With HSE06, we obtain for wurtzite InAs (P63mc) (+1% uniaxial strain along [0001]) a volume per atom of 28.6 Å^3/atom. Experimentally, unstrained InAs (F-43m) has a volume of 27.79 Å³/atom (diffraction).
With r²SCAN, we obtain for YRh6P4 (P-6) a volume per atom of 14.3 Å^3/atom.